Simulation summary

r²SCAN+rVV10 predicts that RbSn2Br5 (I4/mcm) has a ΔEf of -1.2 eV per atom.
r2SCAN gives MgVO3 (P-1) a D_calc of 4.10 g/cm^3, a formation energy ΔEcp relative to the most competing phases of 24 meV/atom and an atomization energy per atom of 5.77 eV per atom.
PET-OMAD gives sulvanite NbCu3Te4 (P-43m) (temperature: 300) a largest eigenvalue of the κl tensor at 300 K (MLIP + BTE) of 4.58 W/(m K), a κL along the lowest-κ direction at 300 K (MLIP, BTE) of 4.58 W/(m K), a lattice thermal conductivity anisotropy ratio κ_max/κ_min at 300 K (BTE, machine-learned potential) of 1.00, a directionally averaged lattice thermal conductivity κL of the isotopically pure crystal at 300 K from the phonon BTE with an ML potential of 4.65 W/(m K), a MLIP-predicted mean relative line width of the phonon modes at 300 K from the Peierls-Boltzmann equation of 1.5 % and a phonon mean free path at 50% cumulative lattice thermal conductivity at 300 K (BTE, machine-learning potential) of 78.6 nm.
r2SCAN predicts that CsCd4P3 (P4/mmm) has a ΔEf of -0.3 eV per atom.
r²SCAN+rVV10 predicts that PdBaGe3 (110) (I4mm) has a γ_surf of 0.9 J/m2.
r²SCAN+U predicts that Ti2CrO5 (Cmcm) has a maximum local magnetic moment of 2.46 Bohr magnetons, a μ0M of 0.51 T and an energy of the lowest non-ferromagnetic order relative to the ferromagnetic state of 14 meV per magnetic atom.
vdW-DF-cx predicts that the (11-20) surface of CdHgSSe (P3m1) (6.5 Å film) has a calculated direct band gap of 1.659 eV.
r²SCAN+rVV10 gives Mg7Bi4Te (R-3m) a D_calc of 5.73 g/cm^3 and an atomization energy per atom of 2.52 eV per atom.
r2SCAN predicts that molybdenum trioxide (Ama2) has an average volume per atom of 13 Å³/atom. Measurements on MoO3 (Pnma) find a volume of 12.69 Å³/atom (diffraction).
r2SCAN predicts that ZrAg2Cl6 (P-31m) has a calculated minimum direct energy gap of 2.76 eV.
r2SCAN gives Ni4AcLaP4 (Cmmm) a D_calc of 7.20 g/cm^3, a formation energy ΔEcp relative to the most competing phases of 37 meV/atom, an atomization energy per atom of 4.98 eV per atom and a Fermi-level density of states of 0.73 per eV per atom.
LDA gives wurtzite zinc telluride (P63mc) (at a pressure of 4.5 GPa) an average volume per atom of 25 Å³/atom. As measured, ZnTe (P63mc) at ambient pressure has a volume of 27.59 Å³/atom (diffraction).
r2SCAN predicts that ZnK2SiSe4 (I-42m) has a ΔEf of -1.0 eV per atom.
r²SCAN+rVV10 predicts that HgAsO3 (P-31m) has a D_calc of 6.91 g/cm^3, a formation energy ΔEcp relative to the most competing phases of -8 meV/atom and an atomization energy per atom of 3.56 eV per atom.
r²SCAN+rVV10 predicts that CaPbTi2O6 (Pc) has a D_calc of 6.25 g/cm^3 and an atomization energy per atom of 6.25 eV per atom.
r²SCAN+rVV10 predicts that potassium germanium iodide (Cc) has a total magnetic moment per atom of 0.0 μ_B/atom.
PET-OMat-S (machine-learned potential) predicts that CsCl-type RuV (applied [001]–[110] shear of +3.6%) has an energy relative to the unstrained structure of 5.080 meV/atom and a shearing stress (τ) of 3.347 GPa.
PBE predicts that Li2CuAs (P63/mmc) has a ΔEf of -0.5 eV per atom.
r²SCAN+U+rVV10 fit to orders, mean field gives VLiCl3 (P6322) (transition: Néel) a Néel temperature in the mean-field approximation from a fit to the energies of magnetic configurations of 568 K.
r2SCAN gives ordered PbSe0.5Te0.5 (Pm) ((010) in-plane biaxial strain of +1.5%) an a of 7.905 angstrom, a b-axis length of 4.452 angstrom, a unit cell dimension c of 11.24 angstrom, a D_calc of 7.819 g/cm^3, a ⟨dNN⟩ of 3.065 angstrom and a minimum first-shell distance around Se of 2.966 angstrom.
r2SCAN gives Cd5Si5Sb2As8 (C2) a total magnetic moment per atom of 0.0 μ_B/atom.
HSE06 gives LuBi2O4Cl (P4/mmm) a calculated band-gap energy of 2.5 eV.
PBEsol predicts that Al3SrBa2Ge3H3 (R3) (remark: doubtful) has a total (electronic + ionic) dielectric constant of 20.
PBEsol gives indium phosphide ((111) in-plane biaxial strain of -1%) a lowest zone-center optical phonon frequency (negative if imaginary) of 299.1 1/cm, an average κL at 300 K of 62.55 W/(m K), a κph(300 K) perpendicular to the c axis of 61.58 W/(m K), a c-axis component of the lattice thermal conductivity tensor at 300 K of 64.50 W/(m K) and an isotropic average of the lattice thermal conductivity tensor at 300 K in the absence of isotopic disorder of 63.25 W/(m K). As measured, InP (F-43m) has a thermal conductivity of 0.68 W/(cm K) (300 K, n-type). As measured, unstrained InP (F-43m) has a thermal conductivity of 68 W/(m K) (300 K, handbook value). As measured, unstrained InP (zincblende, F-43m) has a thermal conductivity of 0.7 W/(cm K) (300 K).